Simulation summary

With SG4, we obtain for the Ta-V-Cu-Zn compound TaVCu<sub>6</sub>Zn<sub>4</sub> (#139) a density of states within about 0.4 eV of the Fermi level of 0.478 states/eV per atom. With LDA, we obtain for a (110) slab of lanthanum nickel silicide La<sub>2</sub>Ni<sub>3</sub>Si<sub>2</sub> (#12) (10.4 Å thick) a work function of 3.15 eV. Calculations on the Te self-interstitial in silver indium telluride AgInTe<sub>2</sub> (#122) with r2SCAN+rVV10 with HSE06 band edges yield a zero phonon line (electron capture at charge +1) of 0.80 eV, a relaxation energy (electron capture at charge +1) of 0.20 eV, a mean phonon energy (electron capture at charge +1) of 12 meV, a lower bound on the Huang Rhys factor (electron capture at charge +1) of 16.0, a classical barrier to nonradiative capture (electron capture at charge +1) of 0.45 eV and an emission peak if radiative (electron capture at charge +1) of 0.60 eV. Calculations on Ba3Ir (P63/mcm) with the Boltzmann equation for a metal (on r2SCAN's electron-phonon coupling, with PBEsol's spin-orbit correction) yield a mean free path of electrons at 300 K in r2SCAN, with any correction for spin-orbit coupling of 7.6 nm, a phonon-limited resistivity at 300 K in r2SCAN, with any correction for spin-orbit coupling of 46.75 μΩ cm, a resistivity at 300 K of a square wire 8 nm wide in r2SCAN, with any correction for spin-orbit coupling of 67.3 μΩ cm, a Drude lifetime of the electrons at 300 K in r2SCAN, with any correction for spin-orbit coupling of 18.7 fs, a ratio of the highest to the lowest resistivity by direction of 1.13 and a phonon-limited resistivity at 300 K along the best direction of 43.09 μΩ cm. With r2SCAN, we obtain for the cobalt sulfide CoS (#160) a bulk modulus of 137 GPa. With r2SCAN, we obtain for the chromium nitride CrN<sub>2</sub> (#194) a net moment of 0.00 μB per atom. Calculations on the scandium tin telluride Sc<sub>2</sub>SnTe (#63) with r2SCAN yield an energy of formation of -1.00 eV per atom. With HSE06, we obtain for the silver scandium fluoride Ag<sub>2</sub>ScF<sub>5</sub> (#62) a calculated least direct gap of 3.82 eV, a calculated band gap with spin-orbit coupling of 3.71 eV and a calculated least direct gap with spin-orbit coupling of 3.71 eV. With HSE06, we obtain for the calcium magnesium mercury antimonide Ca<sub>2</sub>MgHgSb<sub>4</sub> (#119) a calculated band gap of 0.00 eV. Calculations on the barium palladium sulfide Ba<sub>6</sub>PdS<sub>5</sub> (#12) with r2SCAN+rVV10 yield a volume of 32.8 Å³ per atom. With SevenNet-0 (machine-learned potential), we obtain for SrCaPb (Pnma) an energy of formation of -0.59 eV per atom. With r2SCAN+rVV10, we obtain for a chemically disordered alloy of Zr<sub>0.25</sub>Mo<sub>0.75</sub>S<sub>2</sub> (#160) a mixing energy of 72.3 meV/atom, an interaction parameter of 1.157 eV per shared site, a net spin moment of 0.02 μB/atom, a density of 4.65 g/cm³ and a volume above Vegard's law of -1.1 %. With r2SCAN, we obtain for the (210) surface of Zr2Sn (Pnma) (ending in Sn over 2 Zr) a surface energy of 1.50 J/m². Calculations on the Y-Rh-Hg-Zn compound Y<sub>2</sub>Rh<sub>2</sub>Hg<sub>3</sub>Zn<sub>5</sub> (#6) with r2SCAN yield an energy of formation of -0.44 eV per atom. With r2SCAN, we obtain for the niobium vanadium carbide NbVC (#156) a states at the Fermi level per eV per atom of its element (Nb 4d) of 0.35, a states at the Fermi level per eV per atom of its element (V 3d) of 0.56 and a states at the Fermi level per eV per atom of its element (C 2p) of 0.022. Calculations on O-site N in Ba1 Ge2 O5 (#64) (Wyckoff position 8f (0, 0.17, 0.4)) with r2SCAN with HSE06 band edges yield a unpaired electrons (charge +3) of 0.00, a unpaired electrons (charge +2) of 1, a unpaired electrons (charge +1) of 0.00, a unpaired electrons (charge 0) of 1 and a unpaired electrons (charge -1) of 0.00. Calculations on orthorhombic TbFe6Ga6 (Immm, #71) with r2SCAN yield a mean Bader charge (Tb) of 1.48 e, a mean Bader charge (Fe) of -0.09 e and a mean Bader charge (Ga) of -0.16 e. Experimentally, unstrained AgAlO2 (P63/mmc) has a volume of 11.09 Å³/atom (diffraction). With LDA, we obtain for delafossite AgAlO2 (R-3m) (-2.4% uniaxial strain along [1-100]) a volume of 10.5 Å³ per atom. Calculations on Cl6 Po1 Tl2 (#14) with r2SCAN+rVV10 yield a nearest neighbours (Po–Cl) of 2.60 Å and a nearest neighbours (Tl–Cl) of 3.25 Å. With r2SCAN, we obtain for a neutral missing Ti atom in magnesium titanium oxide MgTiO<sub>3</sub> (#2) (30-atom supercell) a net spin moment of the cell of 4 μB and a largest spin moment on one atom of 1.258 μB. Calculations on a (100) slab of Co-Ni compound Co<sub>5</sub>Ni<sub>2</sub> (#12) (outermost layer Co, subsurface Ni, Co and Co and, on the other side, outermost layer Ni, subsurface Co and Co) with r2SCAN yield a mean surface energy of 2.76 J/m² and a mean tensile surface stress averaged over directions of 2.1 N/m. With r2SCAN+rVV10, we obtain for a self-trapped hole in La4N2Se3 (C2/c) a trapping energy of 0.17 eV, a level above valence band of 0.46 eV and a distortion energy of 0.29 eV. With r2SCAN, we obtain for the Ca-Mg-Pd compound Ca<sub>3</sub>MgPd<sub>8</sub> (#160) a states at the Fermi level per eV per atom of its element (Ca 3d) of 0.23 and a states at the Fermi level per eV per atom of its element (Pd 4d) of 0.58. With HSE06, we obtain for B3 Eu1 Li1 S6 (#9) a calculated least direct gap of 2.53 eV. Calculations on the Ca-Rh-Zn compound Ca<sub>2</sub>RhZn<sub>2</sub> (#71) with r2SCAN yield a shear modulus of 18.7 GPa, a Young's modulus of 50.3 GPa, a Poisson ratio of 0.35, a density of 4.87 g/cm³, a hydrostatic bulk modulus of 52.1 GPa and a universal anisotropy index of 4.9. With r2SCAN, we obtain for Ho3 Na3 S8 Te1 (#166) (remark: 4f levels left out) a calculated band gap of 2.09 eV. Calculations on the (110) surface of Cr4Rh4Ni5 (I4/m) (6.5 Å film) with r2SCAN+rVV10 yield a work function of 4.32 eV. With r2SCAN+rVV10 with HSE06 band edges, we obtain for a Mo(110)/polar orthorhombic hafnia-structured HfO<sub>2</sub>(110) stack an electron barrier of 2.15 eV. Calculations on the Sc-Al compound ScAl<sub>3</sub> (#166) (at the lattice parameters of YAl<sub>3</sub>) with r2SCAN yield a resistivity at 300 K of 27.9 μΩ cm. Calculations on the Mn-Pd-Pt-Cu compound MnPdPtCu (#216) with r2SCAN yield a states at the Fermi level per eV per atom of its element (Mn 3d) of 0.17, a states at the Fermi level per eV per atom of its element (Pd 4d) of 0.12, a states at the Fermi level per eV per atom of its element (Pt 5d) of 0.13 and a states at the Fermi level per eV per atom of its element (Cu 3d) of 0.091. Calculations on the Zr<sub>2</sub>Rh/3C-SiC(110) interface with r2SCAN yield an interface energy of 1.27 J/m². With r2SCAN+U, we obtain for NaNi<sub>2</sub>(SeO<sub>4</sub>)<sub>2</sub>(OH)·H<sub>2</sub>O (#8) a net moment of 0.00 μB per atom.